* cubic Y2CuAl in Fm-3m: PET-OMat-S (machine-learned potential) formation energy -0.31 eV per atom
* tetragonal V4Fe5Ga in P4/mmm: r²SCAN (remark: doubtful: it includes the strain energy of another functional's geometry) formation energy -0.03 eV per atom
* orthorhombic Cu2CdSnS4 in Pmm2: AM05 (remark: doubtful: it includes the strain energy of another functional's geometry) formation energy -0.34 eV per atom
* Sr3Ga2 in C2/c: r2SCAN+rVV10 formation energy -0.39 eV per atom
* trigonal CaEu3Nb2O9 in P-3m1: r²SCAN formation energy -3.14 eV per atom
* cubic VRuIrGa in F-43m: r²SCAN formation energy -0.52 eV per atom
* monoclinic HfMo2O8 in C2/c: r2SCAN+rVV10 formation energy -2.60 eV per atom
* trigonal BaMg2O3 in P-3m1: RPA@r2SCAN formation energy -2.65 eV per atom
* Gd3SnS in Pm-3m: HSE (remark: doubtful: it includes the strain energy of another functional's geometry) formation energy -0.96 eV per atom
* B2 ScPt: r2SCANh formation energy -1.35 eV per atom [experiment: formation enthalpy = -209.6 kJ/mol]
* monoclinic Ba8GeN2 in C2/m: r2SCAN+rVV10 formation energy -0.42 eV per atom
* tetragonal Cd5S2Te3 in I-4m2: r²SCAN formation energy -0.64 eV per atom
* orthorhombic CuGa4 in Cmcm: r²SCAN formation energy 0.01 eV per atom
* tetragonal Mg2Rh3In in P4/mmm: LDA (remark: doubtful: it includes the strain energy of another functional's geometry) formation energy -0.46 eV per atom
* monoclinic AgPb2BrCl4 in C2/m: r2SCAN+rVV10 formation energy -1.18 eV per atom
* monoclinic Sr8Pd2N in C2/m: r2SCAN+rVV10 formation energy -0.39 eV per atom
* triclinic CaCd15Ge15SiAs32 in P1: HSEsol formation energy -0.12 eV per atom
* tetragonal Co3Pt in I4/mmm: GGA-PBEsol formation energy -0.04 eV per atom
* monoclinic Sr2Rh2Ga3 in C2/m: r²SCAN formation energy -0.66 eV per atom
* hexagonal Ba3Ga5 in P6_3/mmc: r²SCAN formation energy -0.52 eV per atom
* SnGe4Si in I-4m2: HSE formation energy 0.06 eV per atom
* P2Se5 in P-1, no spin: r2SCAN+rVV10 formation energy 0.01 eV per atom
* cubic NbNi4Zn in F-43m: r²SCAN formation energy -0.20 eV per atom
* Y6C3SeS2 in C2/m: SevenNet-l3i5 (machine-learned potential) formation energy -1.26 eV per atom
* SiSe in Cmc21: r2SCAN+rVV10 formation energy -0.33 eV per atom
* rhombohedral Sr2ZnPtO6 in R-3: r²SCAN formation energy -1.80 eV per atom
* orthorhombic Rb2TeO4 in Ama2: r²SCAN formation energy -1.50 eV per atom
* MnPtO3 in R-3: mBEEF (remark: doubtful: it includes the strain energy of another functional's geometry) formation energy -1.20 eV per atom
* KCuSbBr6 in C2: r2SCAN+rVV10 formation energy -0.83 eV per atom
* monoclinic CsHTe in P2_1/m: LDA (remark: doubtful: it includes the strain energy of another functional's geometry) formation energy -0.64 eV per atom
* trigonal SrMgPd2Zn2 in P-3m1: r²SCAN formation energy -0.55 eV per atom
* rhombohedral Al6N5Sb in R3: rSCAN (remark: doubtful: it includes the strain energy of another functional's geometry) formation energy -0.97 eV per atom